We ran r2SCAN on trigonal HfMnAs2 (P3m1, no. 156) and found that its site magnetic moment (max.) is 4.03 μB, its μ_0M_s is 0.00 T, its Fermi-level spin polarization magnitude is 0.0 % and its energy by which FM order is favored over the best competing order is -107 meV per magnetic atom.
We ran r2SCAN on monoclinic Fe2IrTcO8 (C2, no. 5) and found that its site magnetic moment (max.) is 3.60 μB, its μ_0M_s is 0.77 T, its Fermi-level spin polarization magnitude is 18 % and its energy by which FM order is favored over the best competing order is 6 meV per magnetic atom.
We ran r2SCAN on GaVF4 (C2/m) (remark: the magnetic order is undecided) and found that its site magnetic moment (max.) is 2.24 μB, its μ_0M_s is 0.45 T and its energy by which FM order is favored over the best competing order is 0.0 meV per magnetic atom.
We ran r2SCAN+rVV10 on cubic tungsten ditelluride (Pa-3, no. 205) and found that its site magnetic moment (max.) is 1.66 μB, its μ_0M_s is 0.31 T, its Fermi-level spin polarization magnitude is 79 % and its energy by which FM order is favored over the best competing order is 56 meV per magnetic atom.
When Li2CoF4 (Cmmm) is calculated with PBE, the site magnetic moment (max.) is 2.52 μB, the μ_0M_s is 0.00 T and the energy by which FM order is favored over the best competing order is -1 meV per magnetic atom.
We ran r2SCAN on cubic Sr2MnPtO6 (Fm-3m, no. 225) and found that its site magnetic moment (max.) is 2.57 μB, its μ_0M_s is 0.35 T, its Fermi-level spin polarization magnitude is 47 % and its energy by which FM order is favored over the best competing order is 34 meV per magnetic atom.
When cubic cesium nickel chloride (Pm-3m, no. 221) is calculated with PBE, the site magnetic moment (max.) is 1.32 μB, the μ_0M_s is 0.00 T and the energy by which FM order is favored over the best competing order is -304 meV per magnetic atom. When CsNiCl3 (P63/mmc) is measured, the ordered moment is 1.05 μB (for Ni, extrapolated to 0 K).
We ran r2SCAN+rVV10 on rhombohedral InCrS3 (R3c, no. 161) and found that its site magnetic moment (max.) is 2.72 μB, its μ_0M_s is 0.00 T and its energy by which FM order is favored over the best competing order is -1 meV per magnetic atom.
When hexagonal NaYb3N (P63/mmc, no. 194) is calculated with r2SCAN+rVV10 (remark: the magnetic order is undecided), the site magnetic moment (max.) is 0.12 μB, the μ_0M_s is 0.03 T, the Fermi-level spin polarization magnitude is 49 % and the energy by which FM order is favored over the best competing order is 3 meV per magnetic atom.
When MnGe(BO3)2 (R-3) is calculated with r2SCAN+U, the site magnetic moment (max.) is 4.34 μB, the μ_0M_s is 0.00 T and the energy by which FM order is favored over the best competing order is -1 meV per magnetic atom.
When cubic Yb2Y2Sb3 (I213, no. 199) is calculated with r2SCAN, the site magnetic moment (max.) is 0.24 μB, the μ_0M_s is 0.06 T, the Fermi-level spin polarization magnitude is 98 % and the energy by which FM order is favored over the best competing order is 27 meV per magnetic atom.
When Zr2Cd4O (R-3m) is calculated with r2SCAN, the site magnetic moment (max.) is 0.08 μB, the μ_0M_s is 0.04 T, the Fermi-level spin polarization magnitude is 45 % and the energy by which FM order is favored over the best competing order is 2.8 meV per magnetic atom.
We ran HSE06 on SrGeIrO6 (P312) and found that its site magnetic moment (max.) is 1.17 μB, its μ_0M_s is 0.00 T and its energy by which FM order is favored over the best competing order is -30 meV per magnetic atom.
We ran r2SCAN on orthorhombic CsMoF4 (Immm, no. 71) and found that its site magnetic moment (max.) is 1.11 μB, its μ_0M_s is 0.00 T and its energy by which FM order is favored over the best competing order is -168.1 meV per magnetic atom.
When triclinic Cs3MnFeS4 (P1, no. 1) is calculated with PBE, the site magnetic moment (max.) is 3.27 μB, the μ_0M_s is 0.00 T and the energy by which FM order is favored over the best competing order is -640.2 meV per magnetic atom.
When triclinic Ca3Fe2O5 (P1, no. 1) is calculated with r2SCAN+U, the site magnetic moment (max.) is 3.42 μB, the μ_0M_s is 0.38 T and the energy by which FM order is favored over the best competing order is -9 meV per magnetic atom.